Computed values

In2Ga2N3As in Pmm2, +1.2% biaxial strain parallel to (010) by PBEsol → calculated E_gap 0.00 eV
C8H10O4 in P-1 by r2SCAN+rVV10 → calculated E_gap 4.38 eV
Sn2Si2CGe3 in Cmm2, +3% shear strain between [001] and [010] by MS-PBEl → calculated E_gap 0.00 eV
Cu2SiSe2S in Cmc21 by HSE06 → calculated E_gap 1.98 eV
SrCaSb in I4/mmm by HSE06 → calculated E_gap 0.64 eV
CaF2 in P63/mmc, P = 12 GPa by DD-RSH-CAM → calculated E_gap 12.31 eV [lab value: CaF2 (Fm-3m) at ambient pressure: band gap 11.8 eV]
Hg2Zn5O7 in I-4m2 by PBEsol → calculated E_gap 0.00 eV
La3Ir0.875Ta0.125O7 in Cmcm, disordered solid solution by HSE06 → calculated E_gap 1.69 eV